Computed values

- TeAsI [P21/m]: LAK calculated band gap 0.99 eV
- Mn2(HPO3)F2 [Pnma]: r²SCAN+U shifted to the HSE06 gap onset of direct absorption at 1 per μm 6.22 eV, calculated onset above band gap 0.35 eV, onset of direct absorption at 10 per μm 6.77 eV, direct absorption at 589 nm 0.00 per μm, efficiency of an ideal solar cell 0.5 μm thick by direct absorption 0.0 %
- Mo2TeSeS2 [P3m1], at 600 K: r²SCAN+rVV10 median speed (heat carriers along the best direction) 2.6 km/s, median lifetime (heat carriers along the best direction) 14 ps
- AgCuZnSiTe4 [I-4]: r²SCAN+rVV10 and r²SCAN mean electronic permittivity 10.72
- TaRuBi [F-43m]: r2SCAN meta-GGA calculated band gap 0.82 eV
- CrB-type TaB: HSE06 hybrid DFT lowest optical phonon at the zone centre (negative if imaginary) 163.5 cm⁻¹
- AgAuAl2Te4 [I-42m]: r²SCAN and r²SCAN+rVV10 electronic permittivity 8.89, ionic permittivity 2.46, refractive index 2.98, birefringence 0.102, reflectance below the gap 0.248, electronic polarisability 41.4 Å³ per formula unit
- Bi4O4Se3 [Amm2]: r²SCAN shifted to the HSE06 gap+SOC refractive index at long wavelengths 3.46, electronic permittivity 12.0, refractive index at 589 nm 4.45, birefringence at long wavelengths 0.712, birefringence at 589 nm 1.655, onset of direct absorption at 1 per μm 1.22 eV
- Ca4Pt2N [I4/mmm]: r2SCAN meta-GGA wavelength (dip in reflectance) 420 nm, reflectance (dip in reflectance) 32 %
- Y2GaSn [P21/m]: r2SCAN meta-GGA bulk modulus 72 GPa
- CaBiAsO6 [P312]: HSE06+BSE binding energy of the lowest direct exciton 0.734 eV, energy of the lowest bright exciton 3.073 eV, refractive index at 589 nm with excitons 2.098
- HfZrSb [Pnma]: r2SCAN meta-GGA nearest neighbours (Hf–Sb) 2.85 Å, nearest neighbours (Zr–Sb) 2.96 Å
- ZnZr2Sn [I4/mmm]: r²SCAN+SOC density of states within about 0.2 eV of the Fermi level 0.578 states/eV per atom, mean Fermi velocity 4.785 10⁵ m/s
- CoNb3S6 [P6322]: HSE06 hybrid DFT calculated band gap 0.00 eV; vs measured: band gap 0 eV (metallic, no gap)
- La2AsTe [R-3m], +1% biaxial strain in the (11-20) plane: r2SCAN meta-GGA density of states within about 0.2 eV of the Fermi level 0.446 states/eV per atom, mean Fermi velocity 5.301 10⁵ m/s, energy relative to the unstrained cell 2.276 meV/atom, mean in-plane stress, positive in tension 1.132 GPa
- YCu2O4 [C2/c], neutral Y vacancy (V_Y), Y-rich: r2SCAN meta-GGA unrelaxed formation energy 13.42 eV, change of net moment 1 μB
- Ni5AuZn6 [Cmmm]: r2SCAN meta-GGA mean Bader charge (Ni) -0.20 e, mean Bader charge (Au) -0.77 e, mean Bader charge (Zn) 0.29 e
- SrPt2Zn2 [P4/nmm]: r2SCAN meta-GGA states at Fermi level with spin-orbit coupling 0.23 per eV per atom
- Nb(110) coating on HfO2(001) (tetragonal zirconia structure): r²SCAN+rVV10 (remark: this method failed a lab check: a work of adhesion's change between two substrates) work of separation 2.37 J/m², work of adhesion (at most twice the metal's surface energy) 2.37 J/m², contact angle 93 degrees
- C10H18O6Zn [P21/c]: r²SCAN+rVV10 energy above hull 114 meV/atom, cohesive energy 4.45 eV/atom, density 1.68 g/cm³
- GaAl3P3As [Amm2]: HSE06 hybrid DFT calculated band gap 1.92 eV
- ordered zinc blende SiGe, migration of the B interstitial, q=+1: r2SCAN meta-GGA migration barrier (in all three dimensions) 0.67 eV
- Hf3NbSn2 [Amm2]: TM calculated band gap 0.00 eV
- RbKAl2Cl8 [R-3]: r²SCAN+rVV10 energy above hull 7 meV/atom, cohesive energy 3.73 eV/atom, density 2.23 g/cm³
- BaCuAuGe2 [I-4m2]: r2SCAN meta-GGA interband ε2 (3 eV) 13, interband ε2 (5 eV) 7.0
- MnFeRhGe [Pmn21]: r2SCAN meta-GGA elastic constant (C11) 275 GPa, elastic constant (C12) 68.7 GPa, elastic constant (C13) 140 GPa, elastic constant (C22) 237 GPa, elastic constant (C23) 124 GPa, elastic constant (C33) 173 GPa
- RhCo3Pt, (11-20) film, about 8 Å thick, with Ni for the outermost Rh: DFT (PBEsol) density of states within about 0.2 eV of the Fermi level 1.232 states/eV per atom, spin polarisation near the Fermi level -43.99 %, largest spin moment on one atom 1.968 μB
- Cu2InRuO6 [P-1]: r2SCAN meta-GGA gap slope with pressure -9.7 meV/GPa, calculated gap slope with log volume 1.03 eV, calculated least direct gap slope with log volume -0.05 eV, log moment slope with log volume 0.29, hydrostatic bulk modulus 106 GPa
- BeTiO3 [R-3]: r²SCANh (remark: without LO-TO splitting) top optical phonon 776 cm-1
- Ti5P2 [C2/c]: r2SCAN meta-GGA field gradient Vzz (P) 2.44 ×10²¹ V/m², field gradient's asymmetry (P) 0.65
- Pt2Li [Fd-3m]: r2SCAN meta-GGA volume 16.7 Å³/atom; vs measured: volume 18.29 Å³/atom (diffraction)
- Ti4Ni4In2BiSb [I-4]: r2SCAN meta-GGA (remark: without LO-TO splitting) top optical phonon 261 cm-1